- cubic ZnTe(110) on top of monoclinic Al2O3(100): r²SCAN+rVV10 work of interfacial separation 0.21 J m⁻², minimum atom–atom distance between film and substrate 3.27 Å, interface dipole potential step ΔV -0.10 eV
- NiNa2F5 [C2/c]: r²SCAN+U conduction-band effective mass 49.00 m0
- wurtzite LaN: HSE06 calculated energy gap 2.1 eV
- Hf3Rh5/InGaP2(110) contact: r2SCAN interfacial energy γ 0.32 J m⁻²
- TaS2 [R-3m], at a pressure of 2 GPa: rev-vdW-DF2 atomic volume 19 Å³/atom; vs measured: TaS2 (Fmm2) at ambient pressure: volume = 35.06 Å³/atom (diffraction)
- α-Al2O3 [R-3c], N on O's site next to interstitial Cu: PBE0 (remark: the host may rearrange around N_O–Cu_i(-2); the host may rearrange around Cu_i(-1)) pairing energy (isolated defects minus complex) for (N_O–Cu_i)′′ formed from N_O′ + Cu_i′ 0.28 eV
- SrCaGa2Si2 [P63/mmc]: r2SCAN Tc assuming an effective Coulomb repulsion μ* of 0.10 9.3 K, Tc assuming an effective Coulomb repulsion μ* of 0.16 6.6 K
- ScCoGa2 [Pnma]: r2SCAN modulus of the cobalt nuclear quadrupole coupling e²Qq/h 25.1 MHz, highest nuclear quadrupole resonance frequency of cobalt 5.37 MHz, electric field gradient Vzz at Ga 7.97 ×10²¹ V/m², EFG asymmetry (Ga) 0.65, modulus of the gallium nuclear quadrupole coupling e²Qq/h 33.0 MHz, highest nuclear quadrupole resonance frequency of gallium 17.6 MHz